B$_{2}$Se$_{2}$ClF [No. 38]; r2SCAN+D3(BJ); volume per atom 23.2 Å³ per atom
TeCl$_{4}$ [No. 15]; B3LYP (remark: it relaxed far from the starting structure); volume per atom 103.5 Å³ per atom [lab value: volume 30.23 Å³/atom (diffraction)]
NaCl-type SrTe; DFT-LDA; volume per atom 34.8 Å³ per atom
monoclinic Cu$_{2}$GeS$_{3}$; HSE06+D3; volume per atom 17.8 Å³ per atom
AuI [P42/ncm]; r2SCAN-L; volume per atom 35.3 Å³ per atom [lab value: volume 32.48 Å³/atom (diffraction)]
Li$_{8}$Ga$_{3}$C$_{18}$ [No. 156]; r2SCAN+rVV10; volume per atom 10.3 Å³ per atom
HgCd$_{6}$SeTe$_{6}$ [No. 160]; HSE; volume per atom 34.5 Å³ per atom
LaNaK2F6 [I4/m]; HSE; volume per atom 18.2 Å³ per atom
MoSb$_{2}$O$_{6}$ [No. 2]; r²SCAN; volume per atom 14.3 Å³ per atom [lab value: volume 14.04 Å³/atom (diffraction)]
Rb$_{2}$VO(P$_{2}$O$_{7}$) [No. 19]; r2SCAN+U; volume per atom 16.1 Å³ per atom [lab value: volume 16.04 Å³/atom (diffraction)]
UO2 [Fm-3m]; PET-OMat (a learned potential that was trained on PBE), at its own relaxed structure and not DFT's; volume per atom 13.3 Å³ per atom [lab value: volume 13.63 Å³/atom (diffraction)]
LiAuF$_{2}$ [No. 166]; HSE; volume per atom 12.3 Å³ per atom
V$_{3}$S$_{2}$ [No. 139]; r2SCAN+rVV10; volume per atom 14.6 Å³ per atom
Ta$_{3}$V$_{2}$Ni [No. 65]; PET-OMat-S (machine-learned potential); volume per atom 15.4 Å³ per atom
Mn6GaAl [P4/mmm]; r²SCAN; volume per atom 14.2 Å³ per atom
Hf2Nb2N3 [Imm2]; MACE-MPA-0 (machine-learned potential); volume per atom 12.7 Å³ per atom